Calculated properties

* iron monoaluminide (#74), under an applied pressure of 4 GPa: LDA (remark: doubtful: the cells may differ in a second way, such as a distortion that only some of them made, so their differences needn't come from the stated change) DOS within ~0.2 eV of EF 0.850 states/eV per atom, mean magnitude of the group velocity on the Fermi surface 2.894 10⁵ m/s, spin polarisation near the Fermi level -43.29 %, largest atomic spin magnetic moment 1.945 μ_B [expt.: FeAl (Pm-3m) at ambient pressure: ordered moment 0 μB (for Fe)]